Computed values

We ran rVV10 on C4H11NO2Te in Pmn21, No. 31 and found that its me* is 0.86 m_0.
We ran r2SCAN on InSc5 in Cm, No. 8 and found that its EFG tensor eigenvalue Vzz for In is 13.0 ×10²¹ V/m², its EFG asymmetry parameter η at the In site is 0.03, its In quadrupolar coupling magnitude is 243 MHz and its highest pure quadrupole resonance frequency of indium is 40.5 MHz.
In experiments on MgTiO3 (R-3), the volume is 10.26 Å³/atom (diffraction). When LiNbO3-type magnesium titanate in R3c, No. 161 is calculated with PBEsol, the cell volume per atom is 10.2 Å³/atom.
When Sn3Rh in Cmce, No. 64 is calculated with r2SCAN, the Rh 4d contribution to N(EF) in states per eV per Rh atom is 0.30, the Sn 5s contribution to N(EF) in states per eV per Sn atom is 0.059 and the Sn 5p contribution to N(EF) in states per eV per Sn atom is 0.21.
We ran PBEsol on GaIn2AlMg10Ca2 in C2, No. 5 (remark: doubtful) and found that its electronic density of states near the Fermi level (within about 0.4 eV) is 0.353 states/eV per atom.
We ran r²SCAN+rVV10 on Sc2Tl2TeS6 in C2/m, No. 12 and found that its me* is 0.36 m_0.
We ran LDA on V4Hf3N7 in C2/m, No. 12 (remark: doubtful: it includes the strain energy of another functional's geometry) and found that its ΔHf is -1.71 eV atom⁻¹.
When Cd_Ag in AgPO3 (silver metaphosphate) in P21/c, No. 14 (at the defect's most favorable μ limit) is calculated with r²SCAN with HSE06 band edges, the formation energy in the -1 charge state with the Fermi level at the valence band maximum is 5.89 eV.
When hole carriers in Ag4TeO5 in I4/m, No. 87 is calculated with r²SCAN + spin-orbit coupling (remark: The undoped crystal's own electrons and holes change the coefficient by 10 μV/K or more up to 10¹⁹ per cm³ at 300 K, up to 10²¹ at 600 K and up to 10²¹ at 900 K, and the second set's often at heavier doping and lower temperature too. Those values, of which some even have their sign reversed, hang on the gap, and on giving electrons and holes the same relaxation time. r2SCAN usually makes a gap too narrow. HSE06 gives these bands a gap of 0.86 eV), the (PF/τ)_max (300 K) is 15 ×10¹⁰ W/(m K² s), the (PF/τ)_max (600 K) is 25 ×10¹⁰ W/(m K² s) and the (PF/τ)_max (900 K) is 16 ×10¹⁰ W/(m K² s).
When CoWB in Pnma, No. 62 (double counting: fixed, bands: r2scan, kelvin: 600) is calculated with r²SCAN+DMFT at 600 K with a fixed double counting, paramagnetic, the DMFT-calculated electronic gap of the paramagnet is 0.0 eV, the mass enhancement m*/m from DFT+DMFT is 1.18, the linear specific-heat coefficient γ (DMFT, per f.u.) is 1.5 mJ/(mol K²), the largest screened local moment along one axis from paramagnetic DMFT is 0.05 Bohr magnetons and the max. local √⟨m_z²⟩ (DMFT) is 1.40 Bohr magnetons.
When CaMoO4 (I41/a) is measured, the static permittivity is 9.5 (ceramic, microwave, sintered with Y2O3-Li2O aid at 775 C). When scheelite-type CaMoO4 in I41/a is calculated with HSE06+D3, the low-frequency dielectric constant is 10.7.
When Al10Ga4O17 in R-3m, No. 166 is calculated with r2SCAN, the magnetic moment per atom is 0.00 Bohr magnetons per atom.
We ran r2SCAN on Zn4TaHf in F-43m, No. 216 and found that its average Bader volume per Hf atom is 15.2 Å3, its average Bader volume per Ta atom is 19.1 Å3 and its average Bader volume per Zn atom is 14.4 Å3.
When AlCoIrMn in F-43m, No. 216 is calculated with LDA, the electronic density of states near the Fermi level (within about 0.4 eV) is 0.653 states/eV per atom, the spin polarisation near the Fermi level is 75.80 % and the largest on-site spin moment is 2.804 Bohr magnetons.
When CoFe2B2 in P4/mbm, No. 127 is calculated with r²SCAN with spin-orbit coupling in second variation, the orbital magnetic moment of the most magnetic atom (r2SCAN) is 0.036 Bohr magnetons.
We ran r²SCAN with HSE06 band edges on Li on Mg's site in MgGeN2 in I-42d (remark: further charges may be stable) and found that its zero-phonon energy for electron capture at a centre of charge 0 is 2.93 eV, its relaxation energy for electron capture in charge state 0 is 0.72 eV, its average phonon energy for electron capture in charge state 0 is 62 meV, its lower limit of the Huang-Rhys parameter for electron capture at q = 0 is 11.7, its classical barrier height Eb for radiationless electron capture at defect charge 0 is 1.70 eV and its photoluminescence peak energy for radiative recombination of a conduction-band electron with the defect in charge state 0 is 2.21 eV.
When NaMnHfS4 in Cm is calculated with r2SCAN, the DOS at the Fermi level is 0.18 per eV per atom.
We ran r²SCAN+rVV10 on Au2Co7Y3 in R-3m, No. 166 and found that its magnetic moment per atom is 0.79 Bohr magnetons per atom.
We ran r2SCAN on Sn4Pd15Sb in P4/mmm, No. 123 and found that its abs. cross section per particle volume (small sphere in water, 400–700 nm) is 13 μm²/μm³ and its abs. cross section per particle volume (small sphere in water, 700–1350 nm) is 2.6 μm²/μm³.
We ran r²SCAN+rVV10 with HSE06 band edges on P41212 TeO2(101) on Fm-3m PbS(100) and found that its VBO (TeO2 − PbS) is -2.67 eV and its CBO (TeO2 − PbS) is 1.01 eV.
When Au3BaAs3 in Pm-3n, No. 223 is calculated with r²SCAN+rVV10, the EFG tensor eigenvalue Vzz for Ba is 0.00 ×10²¹ V/m², the EFG tensor eigenvalue Vzz for As is 9.78 ×10²¹ V/m², the EFG asymmetry parameter η at the As site is 0.00, the As quadrupolar coupling magnitude is 73.5 MHz and the highest pure quadrupole resonance frequency of arsenic is 36.8 MHz.
We ran rev-vdW-DF2 on Ga2TeSe in P63mc and found that its direction-averaged hole mass mh (harmonic mean) is 0.192 m_0, its isotropic shear modulus μ (Hill approximation) is 16.19 GPa, its Hill-averaged Young's modulus is 40.46 GPa, its second-order elastic constant C11 is 76.04 GPa and its second-order elastic constant C12 is 18.87 GPa.
We ran r2SCAN on KAgZrSeS2 in P21/m and found that its EFG tensor eigenvalue Vzz for K is -0.79 ×10²¹ V/m², its EFG asymmetry parameter η at the K site is 0.80, its K quadrupolar coupling magnitude is 1.15 MHz, its highest pure quadrupole resonance frequency of potassium is 0.636 MHz, its EFG tensor eigenvalue Vzz for Ag is -1.15 ×10²¹ V/m² and its EFG asymmetry parameter η at the Ag site is 0.33.
Experimentally, GdTaO4 (C2/c) has a saturation moment per atom of 1.147 μB (powder, saturating magnetisation at 2 K and 9 T). We ran BEEF-vdW on GdTaO4 in P2/c and found that its magnetic moment per atom is 1.17 Bohr magnetons per atom.
We ran r2SCAN on amorphous (Al2O3)0.676(La2O3)0.229(SiO2)0.095 (remark: a learned potential made the glass) and found that its computed Eg including tail states is 4.189 eV.
When In2Sr3O4Te2 in R-3m, No. 166 is calculated with rVV10 (remark: without LO-TO splitting), the maximum zone-center phonon frequency (no LO-TO splitting) is 434 cm-1.
When ZnPd5Sc4 in P4/mmm, No. 123 is calculated with r2SCAN, the reflectance (λ = 450 nm) is 30 %, the reflectance (λ = 550 nm) is 47 %, the reflectance (λ = 633 nm) is 51 % and the reflectance (λ = 650 nm) is 54 %.
When half-Heusler CoTiAs in F-43m, No. 216 (at 16 gigapascals) is calculated with HSE06, the computed band gap Eg is 1.92 eV.
We ran r²SCAN+rVV10 with HSE06 band edges on a Co2Si(001) [Pnma]/BaMgF4(010) [Cmc21] Schottky contact (remark: this method failed a lab check: a barrier's change between two metals on one substrate) and found that its electron injection barrier is 3.17 eV and its hole injection barrier is 6.30 eV.
When FeKBr3 in Pnma, No. 62 is calculated with r²SCAN+U+rVV10, the splitting between the top valence band and the next same-spin band is 0.03 eV.
When Rb4ZrTiP4 in I222 is calculated with r2SCAN, the direction-averaged hole mass mh (harmonic mean) is 0.452 m_0, the isotropic shear modulus μ (Hill approximation) is 8.89 GPa, the Hill-averaged Young's modulus is 23.75 GPa, the ν_VRH is 0.336 and the longitudinal sound velocity vl (polycrystalline) is 3.459 km s⁻¹.
We ran MS0 on CoV3Hf2 in R-3m, No. 166 and found that its electronic density of states near the Fermi level (within about 0.2 eV) is 0.733 states/eV per atom.